First-principles data

formula  symmetry  case  method  remark  result  experiment
MoPd3Rh5  Imm2  -  revTPSS  -  density of states within about 0.4 eV of the Fermi level 1.006 states/eV per atom  -
CuCrVS4  Imma  -  DFT-r2SCAN  -  quadrupole coupling size (Cr) 3.29 MHz; highest NQR line (Cr) 1.89 MHz; field gradient Vzz (V) -4.01 ×10²¹ V/m²; field gradient's asymmetry (V) 0.44; quadrupole coupling size (V) 5.05 MHz; highest NQR line (V) 1.06 MHz  -
ordered Cd0.25Zn0.75O  Pmn21, #31  -  DFT-r2SCAN  -  formation energy -1.52 eV/atom  -
Cs2O2Pd  I4/mmm, #139  -  r2SCAN+rVV10  -  shear modulus 10 GPa; Young's modulus 27 GPa  -
B6Ba2MgO12  R-3, #148  La substituting for Ba (LaBa)  DFT-HSE06  -  transition level above valence band (+1/-1) 5.47 eV; transition level below conduction band (+1/-1) 1.72 eV; transition level above valence band (-1/-3) 6.21 eV; transition level below conduction band (-1/-3) 0.98 eV  -
Nd4MgRu  F-43m  -  DFT-r2SCAN  -  reflectance (450 nm) 60 %; reflectance (550 nm) 58 %; reflectance (633 nm) 57 %; reflectance (650 nm) 57 %  -
AlSi2Y2  Immm, #71  (121) surface, Y-terminated, with Si beneath  DFT-r2SCAN  -  tensile surface stress averaged over directions 1.2 N/m  -
La2Se4Sr  I-42d, #122  -  r2SCAN+rVV10  -  bulk over shear modulus 1.80; longitudinal sound speed 4.24 km/s; transverse sound speed 2.39 km/s; mean sound speed 2.66 km/s; Debye temperature 264 K; minimum lattice thermal conductivity 0.56 W/(m K)  -
Ba3SrCa2  P4/mmm  -  vdW-DF3-opt2  -  density of states within about 0.2 eV of the Fermi level 1.661 states/eV per atom  -
Ca2Cl9Cs3Mg  P-3m1, #164  at 300 K  r2SCAN+rVV10  -  frequency below which heat is carried (50%) 58 cm-1; frequency below which heat is carried (90%) 228 cm-1  -
ordered BaSe0.2S0.8  Immm, #71  -  r2SCAN+rVV10  -  formation energy -2.43 eV/atom  -
AgAsSe  Pnma  -  DFT-r2SCAN  -  density 5.663 g/cm³; mean distance to the nearest neighbour 2.438 Å; lattice constant a 12.39 Å; lattice constant b 4.006 Å; lattice constant c 6.186 Å; mean distance from As to its 4 nearest neighbours 2.519 Å  -
MnRhVO6  P-31c  -  r2SCAN+U  -  electron mass (in the ab plane) 2.1 m_e; electron mass (along c) 1.1 m_e  -
BaSb2O4  C2/m  -  r2SCAN+rVV10  -  isochoric specific heat at 298 K 0.325 J/(g K)  -
Ca2O8Zr3  C2/m, #12  Ca self-interstitial (Ca_i)  r2SCAN with HSE06 band edges  further charges may be stable  transition level above valence band (+2/+1) 4.46 eV; transition level below conduction band (+2/+1) 0.93 eV  -
AuCTi3  Pm-3m, #221  Hf substituting for Ti (HfTi), 1 in 21  DFT-HSE06  doubtful: it includes the strain energy of another functional's geometry  substitution energy 0.30 eV  -
PS4Se3Y8  R-3m, #166  -  DFT-r2SCAN  -  unscreened plasma energy of free electrons 3.84 eV; least unscreened plasma energy over polarisations 3.60 eV; lowest plasmon 17.31 eV; plasmonic quality −ε1/ε2 at 633 nm 1.3; sunlight absorbed by an opaque piece 39 %; daylight through a 10 nm film 71 %  -
Cs2S6Sc2Zr  C2/m, #12  -  r2SCAN+rVV10  -  elastic constant (C46) 7.6 GPa  -
ordered InP0.25Sb0.75  P3m1, #156  -  DFT-PBEsol  -  lowest optical phonon at the zone centre (negative if imaginary) 26.92 cm⁻¹  -
Fm-3m Co2FeAl(111) on P42/mnm MgSb2O6(001)  -  -  r2SCAN+rVV10  this method failed a lab check: work of separation  work of separation 3.50 J/m²  -
Sb3AsTe6  P21/m  (001) surface, ending in Te over Sb, Te and Te, from the bulk band edges  DFT-HSE06  -  surface ionization energy 4.60 eV  -
TaIr5  Cmmm  neutral Ir-on-Ta antisite, 36-atom cell  DFT-HSE06  -  density of states within about 0.4 eV of the Fermi level 0.565 states/eV per atom  -
amorphous WSi (atomic ratio W:Si = 61:39)  -  -  DFT-r2SCAN  a learned potential made the glass  density 13.719 g/cm³; mean coordination 12.143; mean bond length 2.770 Å; formation energy 0.122 eV/atom  -
Au5Mg  P-62m, #189  -  DFT-r2SCAN  -  interband ε2 (3 eV) 5.8; interband ε2 (5 eV) 4.7  -
Cu6Sn5  C2/c, #15  Cu diffusion via vacancies, path: the easiest  r2SCAN on a learned potential's paths  -  migration barrier 1.04 eV  -
SiGe(100)–Zr5Si3 interface  -  -  DFT-r2SCAN  -  interface energy 0.835 J/m²  -
Fe0.5Ni0.5WO4  P2/c, #13  randomly substituted solid solution  r2SCAN+U  -  volume 11.0 Å³/atom  -
C6H16ClN  P31c, #159  -  r2SCAN+rVV10  -  volume 8.3 Å³/atom  volume 8.60 Å³/atom (120 K, diffraction)
Ba2FNbO9P2  P21, #4  -  DFT-r2SCAN  -  calculated band gap 3.66 eV  -
ordered Mg0.5Cd0.5Se  I-42d, #122  -  r2SCAN+rVV10  -  shear modulus 16 GPa; Young's modulus 43 GPa  -
V4SiSe4S4  F-43m  -  DFT-r2SCAN  -  net magnetic moment 0.00 μB/atom  -
IrSn2  Cmce, #64  -  DFT-r2SCAN  -  nearest neighbours (Ir–Sn) 2.74 Å  -